Simulation summary

InScCu2O4 in No. 164 was studied in r²SCAN, where its electronic contribution to the dielectric constant equals 5.25, its ionic permittivity equals 5.29, its refractive index (RI) equals 2.29, its birefringence Δn equals 0.203, its reflectivity below the band gap equals 0.154 and its optical polarizability equals 14.8 Å³ per formula unit. weberite-type TaHo3O7 was studied in r²SCAN, where its electronic contribution to the dielectric constant equals 4.21, its ionic permittivity equals 17.6, its refractive index (RI) equals 2.05, its birefringence Δn equals 0.045, its reflectivity below the band gap equals 0.119 and its optical polarizability equals 17.8 Å³ per formula unit. V8BaO16 in No. 2 was studied in PBEsol+U, where its electronic contribution to the dielectric constant equals 10.5, its ionic permittivity equals 40.1, its refractive index (RI) equals 3.25, its birefringence Δn equals 0.521, its reflectivity below the band gap equals 0.280 and its optical polarizability equals 52.3 Å³ per formula unit. Within r²SCAN, half-Heusler GaLiSi is found to have an electronic contribution to the dielectric constant of 17.4, an ionic permittivity of 2.42, a refractive index (RI) of 4.17, a birefringence Δn of 0.000, a reflectivity below the band gap of 0.376 and an optical polarizability of 9.99 Å³ per formula unit. BaN in No. 12 was studied in r2SCAN+rVV10 and HSE06, where its electronic contribution to the dielectric constant equals 7.16, its ionic permittivity equals 15.4, its refractive index (RI) equals 2.68, its birefringence Δn equals 0.374, its reflectivity below the band gap equals 0.208 and its optical polarizability equals 7.70 Å³ per formula unit. Within HSE06, Ni2FeTaO6 in R3 is found to have an electronic contribution to the dielectric constant of 5.01, a refractive index (RI) of 2.24, a birefringence Δn of 0.059, a reflectivity below the band gap of 0.146 and an optical polarizability of 14.3 Å³ per formula unit. molybdenum sulfide selenide (MoSeS) in No. 164 was studied in HSE06, where its electronic contribution to the dielectric constant equals 11.9, its refractive index (RI) equals 3.45, its birefringence Δn equals 1.488, its reflectivity below the band gap equals 0.303 and its optical polarizability equals 11.0 Å³ per formula unit. Within HSE06, calcium magnesium oxide (CaMgO2) in No. 59 is found to have an electronic contribution to the dielectric constant of 3.26, a refractive index (RI) of 1.81, a birefringence Δn of 0.019, a reflectivity below the band gap of 0.082 and an optical polarizability of 4.75 Å³ per formula unit. Within HSE06, VCa5N5 in No. 57 is found to have an electronic contribution to the dielectric constant of 5.29, a refractive index (RI) of 2.30, a birefringence Δn of 0.021, a reflectivity below the band gap of 0.155 and an optical polarizability of 23.6 Å³ per formula unit. BiCaO2F in No. 11 was studied in r²SCAN, where its electronic contribution to the dielectric constant equals 3.80, its ionic permittivity equals 7.43, its refractive index (RI) equals 1.95, its birefringence Δn equals 0.193, its reflectivity below the band gap equals 0.104 and its optical polarizability equals 9.71 Å³ per formula unit. Cu2InAlTe4 in I-42m was studied in r2SCAN and r2SCAN+rVV10, where its electronic contribution to the dielectric constant equals 9.93, its ionic permittivity equals 1.94, its refractive index (RI) equals 3.15, its birefringence Δn equals 0.064, its reflectivity below the band gap equals 0.269 and its optical polarizability equals 40.6 Å³ per formula unit. Within r2SCAN+U and HSE06, CaMn2O4-type manganese(II,III) oxide is found to have an electronic contribution to the dielectric constant of 5.70, an ionic permittivity of 13.9, a refractive index (RI) of 2.39, a birefringence Δn of 0.155, a reflectivity below the band gap of 0.168 and an optical polarizability of 10.4 Å³ per formula unit. In the lab, Mn3O4 (I41/amd) shows a refractive index of 2.46. In the lab, Mn3O4 (hausmannite, I41/amd) shows a size of the birefringence of 0.31 (at 589 nm). Within HSE06, CuAsO4 in C2/m is found to have an electronic contribution to the dielectric constant of 5.55, a refractive index (RI) of 2.36, a birefringence Δn of 1.107, a reflectivity below the band gap of 0.163 and an optical polarizability of 9.03 Å³ per formula unit. Within HSE06, α-zinc phosphate in No. 15 is found to have an electronic contribution to the dielectric constant of 2.60, a refractive index (RI) of 1.61, a birefringence Δn of 0.020, a reflectivity below the band gap of 0.055 and an optical polarizability of 13.9 Å³ per formula unit. Ta4FeNiO12 in No. 65 was studied in r2SCAN+U and HSE06, where its electronic contribution to the dielectric constant equals 4.84, its ionic permittivity equals 26.3, its refractive index (RI) equals 2.20, its birefringence Δn equals 0.111, its reflectivity below the band gap equals 0.141 and its optical polarizability equals 27.7 Å³ per formula unit. cesium tantalate (CsTaO3) in No. 99 was studied in r²SCAN, where its electronic contribution to the dielectric constant equals 3.60, its minimum optical phonon frequency at q = 0 equals 79 cm⁻¹ and its top of the phonon spectrum at Γ with the LO–TO correction applied equals 909 cm⁻¹. Within r2SCAN+U and PBEsol+U, Bi3FeO7 in P21 is found to have an electronic contribution to the dielectric constant of 9.05, an ionic permittivity of 21.8, a refractive index (RI) of 3.01, a birefringence Δn of 0.167, a reflectivity below the band gap of 0.251 and an optical polarizability of 26.7 Å³ per formula unit. Within HSE06, half-Heusler HfCoSb in F-43m is found to have an electronic contribution to the dielectric constant of 15.0, a refractive index (RI) of 3.88, a birefringence Δn of 0.000, a reflectivity below the band gap of 0.348 and an optical polarizability of 10.8 Å³ per formula unit. Within r2SCAN and r2SCAN+rVV10, Mo3Se4S2 in No. 156 is found to have an electronic contribution to the dielectric constant of 12.0, an ionic permittivity of 0.23, a refractive index (RI) of 3.46, a birefringence Δn of 1.531, a reflectivity below the band gap of 0.305 and an optical polarizability of 34.4 Å³ per formula unit. Within r²SCAN, MoSr2BaN4 in No. 31 is found to have an electronic contribution to the dielectric constant of 5.01, an ionic permittivity of 6.85, a refractive index (RI) of 2.24, a birefringence Δn of 0.046, a reflectivity below the band gap of 0.146 and an optical polarizability of 22.1 Å³ per formula unit. potassium hexafluoroarsenate (KAsF6) in No. 148 was studied in HSE06, where its electronic contribution to the dielectric constant equals 1.93, its refractive index (RI) equals 1.39, its birefringence Δn equals 0.011, its reflectivity below the band gap equals 0.027 and its optical polarizability equals 6.25 Å³ per formula unit. Within r2SCAN+U+rVV10 and HSE06, Al2VCl8 in C2/c is found to have an electronic contribution to the dielectric constant of 2.72, an ionic permittivity of 1.03, a refractive index (RI) of 1.65, a birefringence Δn of 0.070, a reflectivity below the band gap of 0.060 and an optical polarizability of 24.0 Å³ per formula unit. AgCa2F6 in No. 2 was studied in r2SCAN and HSE06, where its electronic contribution to the dielectric constant equals 2.47, its ionic permittivity equals 4.84, its refractive index (RI) equals 1.57, its birefringence Δn equals 0.183, its reflectivity below the band gap equals 0.049 and its optical polarizability equals 9.61 Å³ per formula unit. Within r2SCANh, TiZrBi2O7 in No. 76 is found to have an electronic contribution to the dielectric constant of 5.16, a minimum optical phonon frequency at q = 0 of 39 cm⁻¹ and a top of the phonon spectrum at Γ with the LO–TO correction applied of 839 cm⁻¹. rhombohedral lanthanum cobalt manganite was studied in PBEsol+U, where its electronic contribution to the dielectric constant equals 8.69, its ionic permittivity equals 21.3, its refractive index (RI) equals 2.95, its birefringence Δn equals 0.056, its reflectivity below the band gap equals 0.243 and its optical polarizability equals 19.9 Å³ per formula unit. Experimentally, La2CoMnO6 (monoclinic double perovskite, P21/c) has an electronic permittivity of 3.84 (ceramic, 300 K, infrared reflectivity). Within r²SCAN, CsH5P2O6 in No. 15 (remark: has imaginary modes) is found to have an electronic contribution to the dielectric constant of 2.28, a refractive index (RI) of 1.51, a birefringence Δn of 0.040, a reflectivity below the band gap of 0.041, an optical polarizability of 13.4 Å³ per formula unit and a highest polar LO phonon frequency of 2823 cm⁻¹. Within r2SCAN and r2SCAN+rVV10, Zn2CdMgSe4 in No. 121 is found to have an electronic contribution to the dielectric constant of 5.77, an ionic permittivity of 2.98, a refractive index (RI) of 2.40, a birefringence Δn of 0.005, a reflectivity below the band gap of 0.170 and an optical polarizability of 29.0 Å³ per formula unit. Sr2Zn3O5 in Immm was studied in r²SCAN (remark: has imaginary modes), where its electronic contribution to the dielectric constant equals 4.29, its refractive index (RI) equals 2.07, its birefringence Δn equals 0.106, its reflectivity below the band gap equals 0.122, its optical polarizability equals 16.1 Å³ per formula unit and its highest polar LO phonon frequency equals 648 cm⁻¹. Within HSE06, AgInP2Se6 in P-31c is found to have an electronic contribution to the dielectric constant of 7.30, a refractive index (RI) of 2.70, a birefringence Δn of 0.504, a reflectivity below the band gap of 0.211 and an optical polarizability of 39.6 Å³ per formula unit. Within HSE06, NaCsGeF6 in No. 57 is found to have an electronic contribution to the dielectric constant of 1.97, a refractive index (RI) of 1.40, a birefringence Δn of 0.005, a reflectivity below the band gap of 0.028 and an optical polarizability of 8.39 Å³ per formula unit. MgSr2P2 in No. 36 was studied in r2SCAN and r2SCAN+rVV10, where its electronic contribution to the dielectric constant equals 6.87, its ionic permittivity equals 6.65, its refractive index (RI) equals 2.62, its birefringence Δn equals 0.054, its reflectivity below the band gap equals 0.201 and its optical polarizability equals 21.1 Å³ per formula unit. Zn3Sb4O6F6 in No. 217 was studied in HSE06, where its electronic contribution to the dielectric constant equals 3.31, its refractive index (RI) equals 1.82, its birefringence Δn equals 0.000, its reflectivity below the band gap equals 0.084 and its optical polarizability equals 28.3 Å³ per formula unit.